Formula & Space group & Case & Method & Remark & Result & experiment \\
\hline
KLiYCl$_{5}$ & C2/c, #15 & - & r2SCAN+rVV10 & - & energy of formation -2.46 eV/atom & - \\
AcPdSi$_{3}$ & I4mm, #107 & - & r2SCAN & - & bulk modulus 106 GPa & - \\
ordered PbS$_{0.2}$Se$_{0.8}$ & R3m, #160 & - & rMS-RPBEl & - & volume 39.2 Å³/atom & - \\
Bi$_{2}$WO$_{6}$ (bismuth tungstate) & Pca2$_{1}$, #29 & - & r2SCAN & - & volume 13.9 Å³/atom & volume 13.55 Å³/atom (diffraction) \\
PbCuF6 & P-1 & - & r2SCAN+U & - & mean Bader basin volume (Pb) 13.0 Å³; mean Bader basin volume (Cu) 8.7 Å³; mean Bader basin volume (F) 14.6 Å³ & - \\
pyrite-type rhodium diselenide & Pa-3, #205 & - & r2SCAN & - & elastic constant (C11) 221 GPa; elastic constant (C12) 74.2 GPa; elastic constant (C44) 45.9 GPa & - \\
Mg$_{4}$Rh$_{3}$Au & R-3m, #166 & - & r2SCAN & - & unscreened plasma energy of free electrons 5.70 eV; least unscreened plasma energy over polarisations 5.60 eV; lowest plasmon 15.08 eV; plasmonic quality −ε1/ε2 at 633 nm 0.50; sunlight absorbed by an opaque piece 36 %; daylight through a 10 nm film 28 % & - \\
Ti4Ru2Fe4Ir2Zn3Ga & Fmm2 & at 2 GPa & r2SCAN & doubtful & volume 13.5 Å³/atom & - \\
C$_{10}$H$_{18}$O$_{6}$ & P2$_{1}$/c, #14 & - & r2SCAN+rVV10 & - & electron mass (at 13° from c) 0.99 m_e; electron mass (at 13° from the normal to the bc plane) 1.0 m_e; electron mass (along b) 3.3 m_e & - \\
InGaSeTe & P3m1, #156 & (0001) biaxial strain, ε = -1.5% & DD-r2SCANH+SOC & - & calculated smallest direct gap 0.966 eV & - \\
GeV$_{2}$O$_{6}$ & P-1, #2 & - & r2SCAN+U & - & mean on site force constant (Ge) 390 N/m; mean on site force constant (V) 364 N/m; mean on site force constant (O) 248 N/m & - \\
Al$_{2}$O$_{3}$ (aluminum oxide) & Pna2$_{1}$, #33 & - & HSE06 & - & volume 8.9 Å³/atom & volume 8.97 Å³/atom (diffraction) \\
Ti$_{4}$Mn$_{3}$Cu & Pmmm, #47 & - & r2SCAN & - & wavelength (dip in reflectance) 460 nm; reflectance (dip in reflectance) 41 % & - \\
K2Mg2AsP & P4mm & P vacancy & HSE06 & - & transition level above valence band (+2/+1) 0.49 eV; transition level below conduction band (+2/+1) 1.78 eV; transition level above valence band (+1/0) 2.00 eV; transition level below conduction band (+1/0) 0.27 eV & - \\
Sc4Rh2PtZn & R-3m & - & r2SCAN & - & width of hyperbolic range 0.00 eV; mean interband ε2 from 800 to 2500 nm 43 & - \\
Rb$_{2}$NdPuO$_{6}$ & Fm-3m, #225 & - & r2SCAN & - & distance to the next valence band of its spin 0.00 eV & - \\